DFT results

## NbMoPt2Al4 in Pmm2, neutral molybdenum vacancy (VMo), 32-atom host supercell
HSE06 results
average DOS within approximately ±0.4 eV of the Fermi level: 0.391 states/eV per atom

## CrNbO4 in Pbcn
r2SCAN results
average chromium spin moment with its induced spin polarisation included: 2.94 Bohr magnetons

## layered lithium cobalt oxide, temperature: 300
HSE06 results
lattice thermal conductivity along the most conductive direction at room temperature from the Boltzmann transport equation with HSE06: 33.65 W m-1 K-1
mean phonon thermal conductivity κph at room temperature for isotopically pure material (Boltzmann transport, HSE06): 25.30 W m-1 K-1
four-phonon scattering rate normalized to the total rate for heat-carrying phonons at room temperature (BTE at the HSE06 level): 19.6 %
cutoff MFP giving half of the total lattice thermal conductivity at room temperature by the BTE with the HSE06 hybrid functional: 23.7 nm
a-axis lattice thermal conductivity at room temperature (BTE, HSE06): 33.65 W m-1 K-1
bb component of the lattice thermal conductivity tensor at room temperature (BTE with HSE06 force constants): 33.65 W m-1 K-1
observed: thermal conductivity 4 W/(m K) (polycrystal, 280 K, steady-state)

## PdSi on top of Si(110), with segregated Se
r2SCAN with HSE06 band edges results
remark: this method failed its lab check
barrier height ΦBn: 0.36 eV
barrier height ΦBp: 0.76 eV

## Fm-3m PbS(110) on C2/m BaBiO3(010), fit 3
r2SCAN+rVV10 results
ideal work of separation (W_sep): 0.930 J m-2
closest atomic contact across the interface: 1.65 angstrom
interfacial dipole energy: -0.0548 eV

## CsBiSTe in R3m
SevenNet-l3i5 (machine-learned potential) results
formation enthalpy: -0.71 eV atom⁻¹

## YZrTiNi9 in R3m, +1% biaxial strain in the (0001) plane
HSE06 results
V/N: 13.2 Å3/atom

## Ba5Mg4Zn in P4/mmm
r2SCAN results
avg. Bader charge (Ba): 0.93 e
avg. Bader charge (Mg): -0.86 e
avg. Bader charge (Zn): -1.17 e

## AuAg in P2_1/m
BLYP results
average DOS within approximately ±0.2 eV of the Fermi level: 0.251 states/eV per atom

## In3Ga2N4As in R3m, uniaxial [0001] strain of +1.5%
PBEsol results
wavenumber of the lowest-lying optical phonon at the Brillouin zone centre (negative if imaginary): 42.74 cm-1

## ScCu2Si2 in I4/mmm
r2SCAN results
closest Si–Si contact distance: 2.28 angstrom
first-neighbor distance r(Cu–Si): 2.34 angstrom
first-neighbor distance r(Sc–Si): 2.92 angstrom

## cubic perovskite barium zirconate
r2SCAN results
EFG Vzz (Ba): 0.00 ×10²¹ V/m²
EFG Vzz (Zr): 0.00 ×10²¹ V/m²
EFG Vzz (O): -1.07 ×10²¹ V/m²
EFG asymmetry (O): 0.00
magnitude of CQ(O): 0.665 MHz
highest NQR transition frequency for O: 0.200 MHz

## amorphous C:H (47 at.% H, 1.715 g/cm3)
r2SCAN+rVV10 results
remark: a learned potential made the glass
pressure P: 5.9 GPa

## C14H13N3OS in P-1
r2SCAN+rVV10 results
elastic stiffness C44: 5.0 GPa
elastic stiffness C55: 7.9 GPa
elastic stiffness C66: 7.2 GPa
elastic stiffness C14: -2.8 GPa
elastic stiffness C15: 1.2 GPa
elastic stiffness C16: -5.2 GPa

## InZrTaN4 in Pnma
r2SCAN results
V/N: 12.0 Å3/atom

## Ba8PtP2 in C2/m
r2SCAN results
spin contribution to the total magnetic moment with SOC: 1.92 μB per formula unit

## 211 MAX phase Ta2AlC
PBE+D3 results
effective isotropic shear modulus μ: 132 GPa
E (polycrystalline average): 328 GPa
Poisson's ratio of a randomly oriented polycrystal: 0.237
C11: 362 GPa
C12: 126 GPa
C13: 137 GPa
observed: shear modulus 121 GPa (211 MAX phase), Young's modulus 292 GPa (211 MAX phase), Poisson's ratio 0.2 (211 MAX phase)

## ScCuZn2 in Fm-3m
r2SCAN results
first-neighbor distance r(Cu–Zn): 2.68 angstrom
first-neighbor distance r(Sc–Zn): 2.68 angstrom

## chalcopyrite CuAlTe2(001)/B1 MgO(100)
r2SCAN+rVV10 results
ideal work of separation (W_sep): 0.207 J m-2
closest atomic contact across the interface: 3.17 angstrom
interfacial dipole energy: 0.354 eV

## TaNb2Mn in I4/mmm
r2SCAN results
Drude plasma frequency: 6.22 eV
√⟨v_F²⟩: 6.01 ×10⁵ m/s
ρ0λ product: 8.06 ×10⁻¹⁶ Ω m²
minimum plasma energy ħω_p: 4.70 eV
largest principal plasma frequency: 6.86 eV
product of bulk resistivity and mean free path (ρ0λ) along the optimal axis: 6.70 ×10⁻¹⁶ Ω m²

## BaBi2S4 in Cmcm
r2SCAN+rVV10 results
bulk modulus B: 60 GPa

## rock salt ytterbium monoxide
r2SCAN results
V/N: 13.6 Å3/atom
observed: volume 14.35 Å³/atom (diffraction)

## ZnTi(SO4)3 in R3c
r2SCAN results
largest component of the Pockels tensor: 6.56 pm/V
maximum electro-optic figure of merit n³r: 36.4 pm/V
max. EO figure of merit n³r/εr (εr parallel to the field): 2.68 pm/V

## Ca3MgNi2 in C2/m
r2SCAN+rVV10 results
density of electronic states at εF: 0.60 per eV per atom